Computed values

HgAlSeBr (P3m1)
functional: r2SCAN+rVV10
electron mass (in the ab plane): 0.28 m_e
electron mass (along c): 0.62 m_e

Cs3AlSb2 (Ibam)
functional: r2SCAN+rVV10
volume: 43.7 Å³/atom

thortveitite-type In$_2$Ge$_2$O$_7$
functional: HSE06
volume: 13.0 Å³/atom
measured: volume = 12.73 Å³/atom (300 K, diffraction)

YF$_3$ (Cmcm, #63), at 600 kelvin
functional: r2SCAN
cubic forces at classical thermal displacements percent of harmonic: 22
four phonon percent of heat carrying phonons scattering: 9
tunnelling percent of conductivity: 17

quadruple perovskite CaCu$_3$Mn$_4$O$_{12}$
functional: r2SCAN+U
electrons per atom (filled shells, Cu 3d): 9.2
band centre from the valence band top (filled shells, Cu 3d): -2.31 eV
electrons per atom (filled shells, Mn 3d): 4.8
band centre from the valence band top (filled shells, Mn 3d): -4.86 eV
electrons per atom (filled shells, O 2p): 5.0
band centre from the valence band top (filled shells, O 2p): -3.91 eV

ZrCo2In (Immm)
functional: r2SCAN
net magnetic moment: 0.30 μB/atom

triclinic CuWO4 (P-1), on the r2SCAN structure
functional: r2SCAN0
calculated band gap: 4.89 eV
measured: band gap = 2.3 eV

Y$_6$InSi$_2$Se$_3$ (C2/m, #12)
functional: r2SCAN+rVV10
nearest neighbours (Y–Se): 2.85 Å
nearest neighbours (Y–Si): 2.87 Å
nearest neighbours (Y–In): 3.00 Å

Mo$_3$NiB$_3$ (Cmcm, #63), Ta substitutional on Mo (15-fold site), 1 out of 18
functional: r2SCAN
lattice constant a: 3.183 Å
lattice constant b: 8.422 Å
lattice constant c: 10.74 Å
mean distance from the doped site to its 15 nearest neighbours: 2.615 Å
change in volume per atom: 0.416 %

BaSb$_2$F$_{12}$ (P-1, #2)
functional: r2SCAN+rVV10
net magnetic moment: 0.00 μB/atom

InSH (P-6m2, #187)
functional: TM
volume: 14.3 Å³/atom

LuTi2Ga4 (I4/mmm), +2.4% uniaxial strain along [001]
functional: PET-OMAD-S (machine-learned potential)
energy relative to the unstrained cell: 2.738 meV/atom
uniaxial stress, positive in tension: 2.248 GPa